Calculated properties

With hybrid DFT (HSE06), we obtain for a chemically disordered alloy of V0.375Mg0.625S (Fm-3m) a computed band gap of 2.88 eV.
Calculations on MoTe2 (P-6m2) (+3% biaxial strain in the (0001) plane, other dimensions held) with WC yield a computed smallest direct gap of 0.852 eV. When unstrained MoTe2 (P63/mmc) is measured, the smallest direct gap is 1.03 eV (room-temperature photoluminescence).
With hybrid DFT (HSE06), we obtain for a random alloy of CdS0.364Se0.636 (P63mc) a computed band gap of 1.77 eV.
Calculations on Nb15Mo (Cmmm) with DFT (r2SCAN) yield a permittivity at 633 nm (ε1) of -2.6 and a permittivity at 633 nm (ε2) of 21.
With r2SCAN+U, we obtain for Mn3Cu3Te2O16 (Cm) a nearest neighbours (Cu–O) of 1.85 Å, a nearest neighbours (Mn–O) of 1.86 Å and a nearest neighbours (Te–O) of 1.87 Å.
With DFT (r2SCAN), we obtain for RhNi2Ca2 (Immm) an absorption of a small sphere in water (400 to 700 nm) of 16 μm²/μm³ and an absorption of a small sphere in water (700 to 1350 nm) of 5.2 μm²/μm³.
With MACE-MPA-0 (machine-learned potential), we obtain for Ca2AuAs (R3m) a formation energy of -0.91 eV per atom.
Calculations on ScAgP2S6 (P-31c) with r2SCAN+rVV10 yield a mean on site force constant (Ag) of 16 N/m, a mean on site force constant (Sc) of 142 N/m, a mean on site force constant (P) of 376 N/m and a mean on site force constant (S) of 153 N/m.
Calculations on hafnium diarsenide (HfAs2) (P4/nmm) with DFT (r2SCAN) yield a states at the Fermi level of 0.34 per eV per atom.
Calculations on TiLiCsBr6 (P312) with r2SCAN+rVV10 shifted to the HSE06 gap yield a refractive index at long wavelengths of 1.92, an electronic permittivity of 3.69, a refractive index at 589 nm of 2.07, a birefringence at long wavelengths of 0.030, a birefringence at 589 nm of 0.073 and a Abbe number of 5.6.
With DFT (LDA), we obtain for In4Al2Sr3 (C2/m) a formation energy of -0.48 eV per atom.
Calculations on Cu2NiSc3 (Cmmm) ((001) biaxial strain, ε = -1.5%) with PET-OMat-S (machine-learned potential) (remark: without LO-TO splitting) yield a highest zone-center phonon frequency of 236 cm⁻¹.